a learned potential, harmonic, on a structure that the potential relaxed and DFT didn't predicts that YTiNbO6 in No. 14 has an edge ratio ν_high/ν_low of the lowest-lying vibrational band gap predicted by an ML potential (1 for a gapless spectrum) of 1.05, a zero-point vibrational energy (ZPVE) from a machine-learning interatomic potential of 71.3 meV/atom and a vibrational entropy at 298 K from a machine-learning potential of 152.1 J/(mol K).
a learned potential, harmonic, on a structure that the potential relaxed and DFT didn't predicts that CaMgGe in No. 62 (element: Ge) has an edge ratio ν_high/ν_low of the lowest-lying vibrational band gap predicted by an ML potential (1 for a gapless spectrum) of 1, a zero-point vibrational energy (ZPVE) from a machine-learning interatomic potential of 32.2 meV/atom, a vibrational entropy at 298 K from a machine-learning potential of 95.4 J/(mol K), a MLIP-predicted mean germanium phonon frequency of 136 cm⁻¹ and a √⟨u²⟩ per Cartesian direction for Ge at T = 298 K (machine-learned force field) of 0.088 Å.
PET-MAD, harmonic (on a structure that the potential relaxed and DFT didn't) predicts that hafnium dihydride (HfH2) in No. 139 (element: H) has an edge ratio ν_high/ν_low of the lowest-lying vibrational band gap predicted by an ML potential (1 for a gapless spectrum) of 4.91, a zero-point vibrational energy (ZPVE) from a machine-learning interatomic potential of 156.0 meV/atom, a vibrational entropy at 298 K from a machine-learning potential of 39.6 J/(mol K), a harmonic phonon heat capacity at 298 K calculated with a machine-learned potential of 29.4 J/(mol K), a MLIP-predicted mean hydrogen phonon frequency of 1190 cm⁻¹ and a √⟨u²⟩ per Cartesian direction for H at T = 298 K (machine-learned force field) of 0.130 Å.
PET-OMAD, harmonic, on a structure that the potential relaxed and DFT didn't gives Ca3Cu2N3 in No. 139 an edge ratio ν_high/ν_low of the lowest-lying vibrational band gap predicted by an ML potential (1 for a gapless spectrum) of 1.67, a zero-point vibrational energy (ZPVE) from a machine-learning interatomic potential of 52.1 meV/atom and a vibrational entropy at 298 K from a machine-learning potential of 192.8 J/(mol K).
a learned potential, harmonic, on a structure that the potential relaxed and DFT didn't predicts that CsKTa2S6 in No. 1 (element: K) has an edge ratio ν_high/ν_low of the lowest-lying vibrational band gap predicted by an ML potential (1 for a gapless spectrum) of 1.04, a zero-point vibrational energy (ZPVE) from a machine-learning interatomic potential of 34.1 meV/atom, a vibrational entropy at 298 K from a machine-learning potential of 363 J/(mol K), a MLIP-predicted mean potassium phonon frequency of 68 cm⁻¹ and a √⟨u²⟩ per Cartesian direction for K at T = 298 K (machine-learned force field) of 0.227 Å.
a learned potential, harmonic, on a structure that the potential relaxed and DFT didn't predicts that KAu3S2 in No. 164 (element: K) has an edge ratio ν_high/ν_low of the lowest-lying vibrational band gap predicted by an ML potential (1 for a gapless spectrum) of 2.3, a zero-point vibrational energy (ZPVE) from a machine-learning interatomic potential of 26.5 meV/atom, a vibrational entropy at 298 K from a machine-learning potential of 268.2 J/(mol K), a MLIP-predicted mean potassium phonon frequency of 73 cm⁻¹ and a √⟨u²⟩ per Cartesian direction for K at T = 298 K (machine-learned force field) of 0.207 Å.
PET-OMAD, harmonic, on a structure that the potential relaxed and DFT didn't gives Ir3CuZn2Al2 in No. 123 (element: Cu) an edge ratio ν_high/ν_low of the lowest-lying vibrational band gap predicted by an ML potential (1 for a gapless spectrum) of 1.19, a zero-point vibrational energy (ZPVE) from a machine-learning interatomic potential of 35.4 meV/atom, a vibrational entropy at 298 K from a machine-learning potential of 248.8 J/(mol K), a MLIP-predicted mean copper phonon frequency of 150 cm⁻¹, an average Cu force constant (MLIP) of 94 N/m and a √⟨u²⟩ per Cartesian direction for Cu at T = 0 K (machine-learned force field) of 0.0452 Å.
a learned potential, harmonic, on a structure that the potential relaxed and DFT didn't gives Yb2VO4 in No. 138 an edge ratio ν_high/ν_low of the lowest-lying vibrational band gap predicted by an ML potential (1 for a gapless spectrum) of 1.06, a zero-point vibrational energy (ZPVE) from a machine-learning interatomic potential of 55.8 meV/atom and a vibrational entropy at 298 K from a machine-learning potential of 165.9 J/(mol K).
a learned potential, harmonic, on a structure that the potential relaxed and DFT didn't predicts that K2PdSe4 in No. 12 (element: K) has an edge ratio ν_high/ν_low of the lowest-lying vibrational band gap predicted by an ML potential (1 for a gapless spectrum) of 1.15, a zero-point vibrational energy (ZPVE) from a machine-learning interatomic potential of 24.6 meV/atom, a vibrational entropy at 298 K from a machine-learning potential of 286.3 J/(mol K), a MLIP-predicted mean potassium phonon frequency of 109 cm⁻¹ and a √⟨u²⟩ per Cartesian direction for K at T = 298 K (machine-learned force field) of 0.177 Å.
PET-MAD, harmonic (on a structure that the potential relaxed and DFT didn't) predicts that LiPbBr3 in No. 161 has an edge ratio ν_high/ν_low of the lowest-lying vibrational band gap predicted by an ML potential (1 for a gapless spectrum) of 1.12, a zero-point vibrational energy (ZPVE) from a machine-learning interatomic potential of 18.9 meV/atom, a vibrational entropy at 298 K from a machine-learning potential of 238.0 J/(mol K) and a harmonic phonon heat capacity at 298 K calculated with a machine-learned potential of 121.5 J/(mol K).
a learned potential, harmonic, on a structure that the potential relaxed and DFT didn't predicts that YBO3 in C2/c has an edge ratio ν_high/ν_low of the lowest-lying vibrational band gap predicted by an ML potential (1 for a gapless spectrum) of 1.03, a zero-point vibrational energy (ZPVE) from a machine-learning interatomic potential of 97.9 meV/atom and a vibrational entropy at 298 K from a machine-learning potential of 66.5 J/(mol K).
PET-MAD, harmonic (on a structure that the potential relaxed and DFT didn't) predicts that SrNiPbSn in Cmcm has an edge ratio ν_high/ν_low of the lowest-lying vibrational band gap predicted by an ML potential (1 for a gapless spectrum) of 1.15, a zero-point vibrational energy (ZPVE) from a machine-learning interatomic potential of 20.2 meV/atom, a vibrational entropy at 298 K from a machine-learning potential of 180.0 J/(mol K) and a harmonic phonon heat capacity at 298 K calculated with a machine-learned potential of 97.2 J/(mol K).
a learned potential, harmonic, on a structure that the potential relaxed and DFT didn't predicts that molybdenum trioxide (MoO3) in No. 40 has an edge ratio ν_high/ν_low of the lowest-lying vibrational band gap predicted by an ML potential (1 for a gapless spectrum) of 1, a zero-point vibrational energy (ZPVE) from a machine-learning interatomic potential of 77.2 meV/atom and a vibrational entropy at 298 K from a machine-learning potential of 74.0 J/(mol K). As measured, MoO3 (Pnma) has a standard entropy of 77.72 J/(mol K) (298.15 K, evaluated compilation).
a learned potential, harmonic, on a structure that the potential relaxed and DFT didn't predicts that SnB2O3F2 in No. 143 (element: Sn) has an edge ratio ν_high/ν_low of the lowest-lying vibrational band gap predicted by an ML potential (1 for a gapless spectrum) of 1.05, a zero-point vibrational energy (ZPVE) from a machine-learning interatomic potential of 96.7 meV/atom, a vibrational entropy at 298 K from a machine-learning potential of 131.2 J/(mol K), a MLIP-predicted mean tin phonon frequency of 104 cm⁻¹ and a √⟨u²⟩ per Cartesian direction for Sn at T = 298 K (machine-learned force field) of 0.096 Å.
a learned potential, harmonic, on a structure that the potential relaxed and DFT didn't predicts that YNiIr3Pt in No. 187 (element: Y) has an edge ratio ν_high/ν_low of the lowest-lying vibrational band gap predicted by an ML potential (1 for a gapless spectrum) of 1, a zero-point vibrational energy (ZPVE) from a machine-learning interatomic potential of 25.8 meV/atom, a vibrational entropy at 298 K from a machine-learning potential of 232.2 J/(mol K), a MLIP-predicted mean yttrium phonon frequency of 118 cm⁻¹ and a √⟨u²⟩ per Cartesian direction for Y at T = 298 K (machine-learned force field) of 0.098 Å.
a learned potential, harmonic, on a structure that the potential relaxed and DFT didn't predicts that Mg2Ir3Ge in No. 194 has an edge ratio ν_high/ν_low of the lowest-lying vibrational band gap predicted by an ML potential (1 for a gapless spectrum) of 1.16, a zero-point vibrational energy (ZPVE) from a machine-learning interatomic potential of 28.4 meV/atom and a vibrational entropy at 298 K from a machine-learning potential of 226.2 J/(mol K).
a learned potential, harmonic, on a structure that the potential relaxed and DFT didn't gives CaCu4Sn2 in No. 140 (element: Ca) an edge ratio ν_high/ν_low of the lowest-lying vibrational band gap predicted by an ML potential (1 for a gapless spectrum) of 1, a zero-point vibrational energy (ZPVE) from a machine-learning interatomic potential of 25.4 meV/atom, a vibrational entropy at 298 K from a machine-learning potential of 266.0 J/(mol K), a MLIP-predicted mean calcium phonon frequency of 143 cm⁻¹ and a √⟨u²⟩ per Cartesian direction for Ca at T = 298 K (machine-learned force field) of 0.114 Å.
a learned potential, harmonic, on a structure that the potential relaxed and DFT didn't gives Li2HgCl4 in No. 121 an edge ratio ν_high/ν_low of the lowest-lying vibrational band gap predicted by an ML potential (1 for a gapless spectrum) of 1.16, a zero-point vibrational energy (ZPVE) from a machine-learning interatomic potential of 35.9 meV/atom and a vibrational entropy at 298 K from a machine-learning potential of 251.3 J/(mol K).
PET-MAD, harmonic (on a structure that the potential relaxed and DFT didn't) gives Hf2CuH3 in P4/nmm (element: H) an edge ratio ν_high/ν_low of the lowest-lying vibrational band gap predicted by an ML potential (1 for a gapless spectrum) of 4.48, a zero-point vibrational energy (ZPVE) from a machine-learning interatomic potential of 116.3 meV/atom, a vibrational entropy at 298 K from a machine-learning potential of 119.4 J/(mol K), a harmonic phonon heat capacity at 298 K calculated with a machine-learned potential of 82.2 J/(mol K), a MLIP-predicted mean hydrogen phonon frequency of 1117 cm⁻¹ and a √⟨u²⟩ per Cartesian direction for H at T = 298 K (machine-learned force field) of 0.143 Å.
PET-OMat, harmonic (on a structure that the potential relaxed and DFT didn't) gives KNi2O4 in R-3m an edge ratio ν_high/ν_low of the lowest-lying vibrational band gap predicted by an ML potential (1 for a gapless spectrum) of 1, a zero-point vibrational energy (ZPVE) from a machine-learning interatomic potential of 67.7 meV/atom, a vibrational entropy at 298 K from a machine-learning potential of 119.7 J/(mol K) and a harmonic phonon heat capacity at 298 K calculated with a machine-learned potential of 133.0 J/(mol K).
a learned potential, harmonic, on a structure that the potential relaxed and DFT didn't gives YOBr in R-3m an edge ratio ν_high/ν_low of the lowest-lying vibrational band gap predicted by an ML potential (1 for a gapless spectrum) of 1.16, a zero-point vibrational energy (ZPVE) from a machine-learning interatomic potential of 45.6 meV/atom and a vibrational entropy at 298 K from a machine-learning potential of 81.9 J/(mol K).
PET-MAD, harmonic, on a structure that the potential relaxed and DFT didn't gives NaGa3P2S2 in No. 115 (element: Na) an edge ratio ν_high/ν_low of the lowest-lying vibrational band gap predicted by an ML potential (1 for a gapless spectrum) of 1.03, a zero-point vibrational energy (ZPVE) from a machine-learning interatomic potential of 42.0 meV/atom, a vibrational entropy at 298 K from a machine-learning potential of 224.0 J/(mol K), a MLIP-predicted mean sodium phonon frequency of 174 cm⁻¹ and an average Na force constant (MLIP) of 47 N/m.
PET-MAD, harmonic (on a structure that the potential relaxed and DFT didn't) gives Zr2Cu in No. 140 an edge ratio ν_high/ν_low of the lowest-lying vibrational band gap predicted by an ML potential (1 for a gapless spectrum) of 1, a zero-point vibrational energy (ZPVE) from a machine-learning interatomic potential of 24.6 meV/atom, a vibrational entropy at 298 K from a machine-learning potential of 114.0 J/(mol K) and a harmonic phonon heat capacity at 298 K calculated with a machine-learned potential of 72.0 J/(mol K).
PET-MAD, harmonic, on a structure that the potential relaxed and DFT didn't gives Sr2Hg in No. 123 an edge ratio ν_high/ν_low of the lowest-lying vibrational band gap predicted by an ML potential (1 for a gapless spectrum) of 1, a zero-point vibrational energy (ZPVE) from a machine-learning interatomic potential of 13.4 meV/atom and a vibrational entropy at 298 K from a machine-learning potential of 161.4 J/(mol K).